First-principles data

TaSe3 [P21/m], holes | HSE06 + spin-orbit coupling | maximum PF/τ at 300 K 13 ×10¹⁰ W/(m K² s) | maximum PF/τ at 600 K 14 ×10¹⁰ W/(m K² s) | maximum PF/τ at 900 K 11 ×10¹⁰ W/(m K² s)
Heusler Ni2MnIn(100) surface, terminated by a half-occupied layer of Ni, with MnIn beneath | r2SCAN meta-GGA | atom-projected moment m of the Ni atoms closest to the surface 0.72 μB | atom-projected moment m of the Mn atoms closest to the surface 3.84 μB
ferroelectric orthorhombic HfO2(100) with an AlF3(01-12) overlayer | r2SCAN+rVV10 | work of separation (WoS) 1.72 J/m2 | shortest interatomic distance across the interface 1.83 Å | interface dipole barrier 1.82 eV
thallium silver iodide TlAgI2 [I4/mcm, No. 140] | r2SCAN+rVV10 | electron effective mass in the ab plane 0.57 m₀ | me*[001] 0.32 m₀
indium monosulfide (InS) [R3m, No. 160], H at an interstitial site (H_i) | r2SCAN+rVV10 with HSE06 band edges | full width at half maximum of the emission band at 300 K for electron capture at charge 0 0.31 eV
strontium calcium titanium oxide SrCa3Ti4O12 [Pm, No. 6], n-type conduction | r2SCAN + spin-orbit coupling | 900 K Seebeck coefficient when doped to 1e+18 carriers per cubic centimeter -773 uV/K | 900 K Seebeck coefficient when doped to 1e+19 carriers per cubic centimeter -575 uV/K | 900 K Seebeck coefficient when doped to 1e+20 carriers per cubic centimeter -378 uV/K | 900 K Seebeck coefficient when doped to 1e+21 carriers per cubic centimeter -189 uV/K
AgTeF5 [C2/c, No. 15] | r2SCAN meta-GGA | mean net atomic charge of Ag from Bader analysis 0.84 e | mean net atomic charge of Te from Bader analysis 2.77 e | mean net atomic charge of F from Bader analysis -0.72 e
tantalum ruthenium boride Ta3Ru5B2 [P4/mbm, No. 127] | r2SCAN meta-GGA | interband contribution to ε2 at 0.5 eV 3.2 | interband contribution to ε2 at 0.75 eV 4.5 | interband contribution to ε2 at 1 eV 9.1 | interband contribution to ε2 at 1.25 eV 17 | interband contribution to ε2 at 1.5 eV 20 | interband contribution to ε2 at 2 eV 25
thulium silver hafnium sulfide TmAgHfS4 [Imma, No. 74] | r2SCAN meta-GGA | CBM effective mass 0.42 m₀
iron gallium fluoride FeGaF5 [C2/m, No. 12] | r2SCAN+U | elastic constant C11 44.2 GPa | elastic constant C12 19.5 GPa | elastic constant C13 37.1 GPa | elastic constant C22 241 GPa | elastic constant C23 33.2 GPa | elastic constant C33 95.3 GPa
Sr5Cr5O14 [R-3m] | r2SCAN+U | G 68 GPa
magnesium zinc sulfide MgZn2S3 [Cmc2_1, No. 36] | r2SCAN+rVV10 | density 3.41 g/cm³ | signed distance to the hull of all other phases (positive above) 28 meV per atom | cohesive energy 3.59 eV per atom
SrDy2Al2O7 [I4/mmm] | r2SCAN meta-GGA | density 7.25 g/cm³ | signed distance to the hull of all other phases (positive above) -4 meV per atom
strontium bismuth phosphide Sr3BiP [Pnma, No. 62], at 600 K | r2SCAN+rVV10 | wavenumber below which vibrational modes carry 50% of the heat current 35 cm⁻¹ | wavenumber below which vibrational modes carry 90% of the heat current 151 cm⁻¹
α-In2Se3 monolayer (octahedral In down)/Cu(100) | r2SCAN+rVV10 (remark: the sheet didn't stay whole) | energy per unit area to separate the interface into unrelaxed slabs 1.623 J/m2 | interlayer distance 2.071 Å | contact work function 4.658 eV | change in vacuum level upon adsorption of the 2D material -0.719 eV
MoPt3 [P4/mmm] | r2SCAN meta-GGA | average volume per atom 15.2 Å3/atom
LaRuIrAsSi [P4mm, No. 99], 2 + 2 superlattice | HSE12s+SOC | calculated bandgap energy 0.00 eV
strontium metatantalate (SrTa2O6) [P-31m, No. 162] | r2SCAN meta-GGA | G 47.0 GPa | Young's modulus E 123 GPa | Poisson ratio 0.31 | density 6.98 g/cm³ | hydrostatic bulk modulus 88.9 GPa | universal elastic anisotropy (AU) 1.5
MgRh2Ge2 [I4/mmm] | r2SCAN meta-GGA | electric field gradient Vzz at Mg -0.82 ×10²¹ V/m² | ηQ(Mg) 0.00 | magnitude of the Mg quadrupole coupling constant 3.92 MHz | highest Mg NQR frequency 1.18 MHz | electric field gradient Vzz at Rh 0.41 ×10²¹ V/m² | ηQ(Rh) 0.00
Sc2HfNi3 intermetallic [Cmmm, No. 65] | r2SCAN meta-GGA | G 45.0 GPa | Young's modulus E 121 GPa | Poisson ratio 0.34 | density 7.80 g/cm³ | hydrostatic bulk modulus 123 GPa | universal elastic anisotropy (AU) 0.16
europium rhenium oxide Eu4Re6O19 [I23, No. 197] | r2SCAN meta-GGA | 5d-projected electron count per Eu site in the occupied bands 0.9 | normalized first moment of the occupied Eu 5d projected density of states about EF -4.88 eV | 4f-projected electron count per Eu site in the occupied bands 6.6 | normalized first moment of the occupied Eu 4f projected density of states about EF -0.76 eV | 5d-projected electron count per Re site in the occupied bands 4.4 | normalized first moment of the occupied Re 5d projected density of states about EF -5.22 eV
CsH2N [Cm], +1% biaxial strain in the (100) plane | DFT (PBEsol) | strain energy 0.207 meV per atom | mean in-plane stress (negative in compression) 0.174 GPa
CdAsP [I2_12_12_1, No. 24], temperature: 300 | Boltzmann equation in r2SCAN | isotropic average of the lattice thermal conductivity tensor at 300 K (Boltzmann transport, r2SCAN meta-GGA) 4.22 W/(m·K) | minimum over directions of the lattice thermal conductivity κl at 300 K from r2SCAN Boltzmann transport 3.14 W/(m·K) | lattice thermal conductivity anisotropy ratio κ_max/κ_min at 300 K (BTE, r2SCAN) 1.78 | ⟨Γ/ω⟩ (phonon BTE, r2SCAN, 300 K) 1.58 % | fraction of the phonon thermal conductivity carried by interband tunneling at 300 K (r2SCAN BTE) 1.86 %
ScPtP [F-43m] | r2SCAN+rVV10 | E_f -1.23 eV per atom
Ba5Ag2Ga [I4/mcm] | r2SCAN meta-GGA | 4p-projected electron count per Ga site in the occupied bands 3.4 | normalized first moment of the occupied Ga 4p projected density of states about EF -0.79 eV
barium palladium chromium oxide Ba2PdCrO6 [P-3m1, No. 164] | r2SCAN meta-GGA | calculated lowest direct bandgap 0.45 eV
C20H28CoNa2O26 [P-1] | HSE06 hybrid DFT | calculated lowest direct bandgap 2.85 eV
MgZr3Tc2 intermetallic [P4/mmm, No. 123] | r2SCAN meta-GGA | K0 101 GPa
kutnohorite CaMn(CO3)2 | r2SCAN+U | E_hull 0.0 meV per atom | density 3.17 g/cm³; vs experiment: density = 3.12 g/cm³ (kutnahorite, dolomite type, specific gravity)
bismuth thiophosphate (BiPS4) [Ibca, No. 73] | RPBE (remark: it relaxed far from the starting structure) | average volume per atom 31.2 Å3/atom; vs experiment: volume = 24.13 Å³/atom (diffraction)
FePtCu [P21/m] | r2SCAN meta-GGA | elastic constant C11 299 GPa | elastic constant C12 130 GPa | elastic constant C13 171 GPa | elastic constant C22 300 GPa | elastic constant C23 104 GPa | elastic constant C33 286 GPa
CuMn2O4 [I41/amd] | r2SCAN meta-GGA | calculated bandgap energy 0.00 eV